We ran rSCAN on tetragonal ScPd5Si in P4/mmm, No. 123 and found that its density of states within about 0.2 eV of the Fermi level is 0.167 states/eV per atom.
When Y5Ru2Pt in I4/mcm is calculated with r2SCAN, the nearest neighbours (Ru–Ru) is 2.54 Å, the nearest neighbours (Y–Ru) is 2.89 Å and the nearest neighbours (Y–Pt) is 3.12 Å.
When a C substitutional on O (C_O) in amorphous Al2MgO4 is calculated with HSE06 (remark: this method missed its lab check; a learned potential made the glass; often inside a band), the standard deviation over sites of the vertical level above valence band (charge -1 to -2) is 0.42 eV.
When trigonal Cs3SrSn2Br9 in P-3m1, No. 164 is calculated with r2SCAN+rVV10, the electrons per atom (filled shells, Cs 5p) is 6.0, the band centre from the valence band top (filled shells, Cs 5p) is -8.67 eV, the electrons per atom (filled shells, Sn 5s) is 1.9, the band centre from the valence band top (filled shells, Sn 5s) is -5.47 eV, the electrons per atom (filled shells, Sn 5p) is 1.5 and the electrons per atom (filled shells, Br 4p) is 5.6.
We ran r2SCAN+rVV10 on orthorhombic Ba2ZnSnS5 in Cmc21, No. 36 and found that its rms displacement at 298 K (Sn, a) is 0.096 Å, its rms displacement at 298 K (Sn, b) is 0.098 Å, its rms displacement at 298 K (Sn, c) is 0.106 Å, its rms displacement at 298 K (S, a) is 0.100 Å, its rms displacement at 298 K (S, b) is 0.105 Å and its rms displacement at 298 K (S, c) is 0.112 Å.
We ran r2SCAN on rhombohedral Ba3SeO6 in R-3, No. 148 and found that its elastic constant (C15) is 5.9 GPa.
We ran r2SCAN on a neutral N vacancy in Ga2AlN3 in Cmc21 (N-rich) and found that its formation energy is 4.8 eV.
When monoclinic K2MgHf2Se6 in C2/m, No. 12 is calculated with HSE06, the calculated least direct gap is 2.66 eV, the calculated band gap with spin-orbit coupling is 1.93 eV and the calculated least direct gap with spin-orbit coupling is 2.54 eV.
We ran r2SCAN+rVV10 on monoclinic C5H3CuN5O2 in C2/c, No. 15 and found that its density is 2.17 g/cm³.
We ran r2SCAN on orthorhombic Ga2GeS4 in Cccm, No. 66 and found that its electrons per atom (filled shells, Ge 4s) is 1.9, its band centre from the valence band top (filled shells, Ge 4s) is -6.42 eV, its electrons per atom (filled shells, Ge 4p) is 1.6, its electrons per atom (filled shells, Ga 4s) is 0.9, its band centre from the valence band top (filled shells, Ga 4s) is -7.12 eV and its electrons per atom (filled shells, Ga 4p) is 1.7.
When orthorhombic Mn2Co3Au3 in Pmmm, No. 47 is calculated with MACE-MPA-0 (machine-learned potential) (remark: without LO-TO splitting), the highest zone-center phonon is 222 cm⁻¹.
When PdSnF6 in R-3m is calculated with PET-MAD-S 1.6 (machine-learned potential), the lowest optical phonon at the zone centre (negative if imaginary) is -90.87 cm⁻¹.
We ran r2SCAN on triclinic Ca3C3S in P1, No. 1 and found that its elastic constant (C24) is 6.4 GPa, its elastic constant (C25) is -7.6 GPa, its elastic constant (C26) is 8.9 GPa, its elastic constant (C34) is -14.2 GPa, its elastic constant (C35) is 6.8 GPa and its elastic constant (C36) is -8.3 GPa.
We ran r2SCAN+rVV10 on monoclinic Sc2OBr3 in C2/m, No. 12 and found that its volume is 24 Å³ per atom.
We ran PBEsol on rhombohedral iridium in R-3m, No. 166 and found that its volume is 14 Å³ per atom. Experimentally, Ir (Fm-3m) has a volume of 14.15 Å³/atom (diffraction).
When monoclinic Y4Ru2In5 in P2/m, No. 10 is calculated with r2SCAN, the field gradient Vzz (Ru) is 7.04 ×10²¹ V/m², the field gradient's asymmetry (Ru) is 0.83, the quadrupole coupling size (Ru) is 78.3 MHz and the highest NQR line (Ru) is 21.3 MHz.
When tetragonal MnPdAu2 in P4/mmm, No. 123 is calculated with r2SCAN, the states at the Fermi level is 0.28 per eV per atom.
We ran r2SCAN on orthorhombic La4ZnGe3 in Pmm2, No. 25 and found that its electrons per atom (filled shells, La 5d) is 2.2, its band centre from the Fermi level (filled shells, La 5d) is -1.67 eV, its electrons per atom (filled shells, La 4f) is 0.1, its band centre from the Fermi level (filled shells, La 4f) is -1.40 eV, its electrons per atom (filled shells, Zn 3d) is 9.9 and its band centre from the Fermi level (filled shells, Zn 3d) is -7.15 eV.
When a (001)-oriented surface of monoclinic aluminum orthoniobate is calculated with the study of adsorption in HSE06 (starting from r2SCAN's structures), the adsorption energy of H by HSE06 is 0.44 eV.
We ran r2SCAN+U+rVV10 on triclinic FeSb2F8 in P-1, No. 2 and found that its shear modulus is 14.4 GPa, its Young's modulus is 38.3 GPa, its Poisson ratio is 0.32, its density is 4.74 g/cm³, its hydrostatic bulk modulus is 29.9 GPa and its universal anisotropy index is 13.
We ran r2SCAN on Ba3SrMg2Si4O14 in Cm and found that its density is 4.12 g/cm³, its energy above competing phases is 1 meV/atom and its cohesive energy is 6.13 eV/atom.
We ran r2SCAN on monoclinic Ti3Ni2Ir2 in C2/m, No. 12 and found that its electrons per atom (filled shells, Ti 3d) is 2.9, its band centre from the Fermi level (filled shells, Ti 3d) is -2.67 eV, its electrons per atom (filled shells, Ni 3d) is 8.8, its band centre from the Fermi level (filled shells, Ni 3d) is -2.14 eV, its electrons per atom (filled shells, Ir 5d) is 8.0 and its band centre from the Fermi level (filled shells, Ir 5d) is -3.72 eV.
We ran PBEsol on tetragonal KZr2N3 in I4/mmm, No. 139 and found that its bulk modulus is 152 GPa.
We ran r2SCAN with HSE06 band edges on a native La interstitial (La_i) in orthorhombic lanthanum scandium oxide (in the growth that favours it most) (remark: further charges may be stable) and found that its formation energy with Fermi level at valence band top (charge +3) is -5.24 eV, its formation energy with Fermi level at valence band top (charge +1) is 3.44 eV, its formation energy with Fermi level at valence band top (charge 0) is 8.19 eV and its formation energy with Fermi level at valence band top (charge -1) is 12.83 eV.
We ran r2SCAN on tetragonal Mg2CdZnS4 in I-42m, No. 121 and found that its rms displacement along one axis at 0 K (Mg) is 0.059 Å, its rms displacement along one axis at 0 K (Cd) is 0.045 Å, its rms displacement along one axis at 0 K (Zn) is 0.049 Å and its rms displacement along one axis at 0 K (S) is 0.053 Å.
We ran r2SCAN on TiMnFeSi in F-43m and found that its calculated band gap is 0.0 eV.
We ran r2SCAN on hexagonal Y3Pd2In4 in P-6, No. 174 and found that its nearest neighbours (Pd–In) is 2.78 Å, its nearest neighbours (Y–Pd) is 2.96 Å and its nearest neighbours (In–In) is 2.97 Å.
When the vacancy–W complex (V_Zr–W_Hf) in ordered Hf0.5Zr0.5O2 in Pc, No. 7 (an ordered alloy) is calculated with HSE06 (remark: the host may rearrange around W_Hf–v_Zr(+1); a level of W_Hf–v_Zr may be missing), the transition level above valence band (+1/0) is 1.55 eV and the transition level below conduction band (+1/0) is 4.04 eV.
We ran r2SCAN on monoclinic V2Fe3Co4 in C2/m, No. 12 and found that its mean Bader charge (V) is 0.89 e, its mean Bader charge (Fe) is -0.12 e and its mean Bader charge (Co) is -0.36 e.
When KSrVF6 in P-31c is calculated with r2SCAN+U, the magnetisation is 0.15 T.
When amorphous Si–Al–O–N (19.8 at.% Si, 18.3 at.% Al, 52.1 at.% O and 9.9 at.% N) is calculated with r2SCAN+rVV10 (remark: a learned potential made the glass), the harmonic heat capacity (100 K) is 0.230 J/(g K), the harmonic heat capacity (150 K) is 0.392 J/(g K), the harmonic heat capacity (200 K) is 0.534 J/(g K), the harmonic heat capacity (250 K) is 0.653 J/(g K), the harmonic heat capacity (300 K) is 0.751 J/(g K) and the harmonic heat capacity (400 K) is 0.895 J/(g K).
We ran GW (G0W0 from r2SCAN) on orthorhombic lead hydroxide iodide in Pnma, No. 62 and found that its calculated band gap is 4.4 eV.